Computed values

crystal, symmetry, system, method, remark, result, measured
LiSr3IrO6, R-3c, -, r²SCAN, -, largest on-site spin moment 0.957 μB, -
CuGeF6, "P-1, triclinic", -1% (001) biaxial strain, sX-LDA, -, largest on-site spin moment 0.915 μB, -
Cs2MnF2Cl4, "I4/mmm, tetragonal", -, GGA-PBEsol, -, largest on-site spin moment 2.521 μB, -
OsNO2F6, "Cmmm, orthorhombic", at 6 gigapascals, HSE06+D3(BJ), "doubtful: differences from other cells or methods may come from unequal k-meshes, smearings or other settings", largest on-site spin moment 1.690 μB, -
NbMoSeTe3, P3m1, +3% biaxial strain in the (0001) plane, optB86b-vdW, "doubtful: a missing or small moment may come from starting with too little spin, or none", largest on-site spin moment 0.000 μB, -
Cs2KMoBrF5, "I4mm, tetragonal", -3% (001) biaxial strain, r²SCAN, -, largest on-site spin moment 1.957 μB; ΔE vs. the undeformed cell 5.756 meV per atom; average in-plane stress (σ_xx + σ_yy)/2 (tensile > 0) -0.953 GPa, -
CuCrO2, P63/mmc, spins up-down-up-down, WC, -, largest on-site spin moment 2.658 μB; magnetic energy difference ΔE vs. the FM-start calculation -2.965 meV per Cr atom, "CuCrO2 (R-3m): ordered moment = 2.8 μB (single crystal, for Cr, 5 K, neutron diffraction)"
iridium(IV) fluoride (IrF4), "Fdd2, orthorhombic", at 2.5 gigapascals, SCAN+rVV10, -, largest on-site spin moment 0.696 μB, -
ZrTiSnS6, -, "Br substituting for S (site 1 of 2) in a sheet, 1 in 24", GGA-PBEsol, -, largest on-site spin moment 0.110 μB, -
VTiTaO6, P42nm, -, SCAN, -, largest on-site spin moment 1.761 μB, -
W3VS6Se2, P3m1, at 1 GPa, HSE03, -, largest on-site spin moment 0.994 μB, -
MgVO3, "Cmcm, orthorhombic", -0.8% (100) biaxial strain, LDA, -, largest on-site spin moment 1.097 μB, -
ScVCr2O6, "R3, rhombohedral", -, r²SCAN, not the ground state, largest on-site spin moment 2.938 μB; median energy of optical excitations 6.003 eV, -
CrNiF6, "R-3, rhombohedral", "(0001) in-plane biaxial strain of -3%, no out-of-plane cell relaxation", GGA-PBEsol, -, largest on-site spin moment 1.771 μB; ΔE vs. the undeformed cell 5.587 meV per atom; average in-plane stress (σ_xx + σ_yy)/2 (tensile > 0) -2.938 GPa, -
KMnBiCl6, P312, spins alternating (10-10) planes, r²SCAN, -, largest on-site spin moment 4.532 μB; total energy relative to the ferromagnetically initialized calculation -0.53 meV per Mn atom, -
Ba3V2O6, "I4/mmm, tetragonal", -, r²SCAN, doubtful: two programs disagree under PBEsol, largest on-site spin moment 1.668 μB, -
BaSrCrTaO6, F-43m, at 6 GPa, AM05, not the ground state, largest on-site spin moment 2.544 μB, -
Sr2CoReO6, "P2_1/c, monoclinic", -, r²SCAN, not the ground state, largest on-site spin moment 2.568 μB, -
TiMnPtAl(110) slab, "F-43m, cubic", 4.2 Å thick film, LDA, doubtful, largest on-site spin moment 2.960 μB, -
beta-YDS, "C2/m, monoclinic", "Hf substituting for Y, 1/6 substitution", LDA, "doubtful: differences from other cells or methods may come from unequal k-meshes, smearings or other settings", largest on-site spin moment 0.200 μB, -
MnBeSe2, "P-4m2, tetragonal", ferromagnetic alignment, HSE, -, largest on-site spin moment 4.466 μB, -
SrMnCl4, "P2/m, monoclinic", -, HSE, -, largest on-site spin moment 4.589 μB, -
RuF2Cl2, Cmmm, on the lattice of RuF2Br2, GGA-PBEsol, -, largest on-site spin moment 1.547 μB, -
RbCrI3, "C2/m, monoclinic", -, ωB97X, -, largest on-site spin moment 3.725 μB, -
GdScO3, P63/mmc, -, GGA-PBEsol, -, largest on-site spin moment 6.768 μB, -
UNi4In, F-43m, "Cd substituting for In, 1 in 4", r²SCAN, -, largest on-site spin moment 1.624 μB, -
Cs2PuBr6, "P-3m1, trigonal", -, HSE06+SOC, -, largest on-site spin moment 3.722 μB; maximum absolute local orbital moment 4.127 μB, -
FeMnO3, P21/m, -, MGGAC, -, largest on-site spin moment 3.815 μB, -
potassium hexafluoroosmate(V) (KOsF6), "R-3, rhombohedral", -, r²SCAN, -, largest on-site spin moment 2.285 μB, -
perovskite InCrO3(001) slab, -, 10.3 Å thick film, LDA+U, not the ground state, largest on-site spin moment 2.846 μB, -
FeWO4Cl, Pmmn, spins up-down-up-down, r2SCAN+rVV10, -, largest on-site spin moment 4.069 μB; energy difference E − E(ferromagnetic start) -9.546 meV per Fe atom, -
Na2CrMoO4, "P2/m, monoclinic", "Sb substituting for Mo, 1/4 substitution", r²SCAN, doubtful, largest on-site spin moment 2.619 μB, -